DFT results

| formula | space group | system | functional | volume [Å³ per atom] | measured |
|---|---|---|---|---|---|
| MnPd3Ga | C2/c | - | r2SCAN | 14.7 | - |
| Hf2Ir2Co2InPb | P-4m2, no. 115 | - | PBEsol | 16.7 | - |
| Ni2AuIn2 | P3m1 | - | PBEsol | 16.6 | - |
| KHfBr2Cl | Cmcm, no. 63 | - | MACE-MPA-0 (machine-learned potential) | 30.6 | - |
| FrLiSe | P4/nmm, no. 129 | - | r²SCAN+rVV10 | 29.6 | - |
| ordered Mg0.5Hg0.5SnAs1.5P0.5 | P1, no. 1 | - | PBEsol | 27.0 | - |
| Fe15GaGe4 | P4/mmm, no. 123 | - | r2SCAN | 12.2 | - |
| Ba3SnO | Imma, no. 74 | - | r²SCAN+rVV10 | 32.1 | Ba3SnO (Pm-3m): volume 32.34 Å³/atom (diffraction) |
| SrHgCl6 | P-1, no. 2 | - | r²SCAN+rVV10 | 28.2 | - |
| VW3Se8 | Pmm2, no. 25 | (010)-plane biaxial strain: -1% | rev-vdW-DF2 | 20.1 | - |
| Sr3Al2O6 | I4/mmm | - | r²SCAN+rVV10 | 12.8 | - |
| ordered NaBr0.5I0.5 | R-3m, no. 166 | - | LDA | 27.5 | - |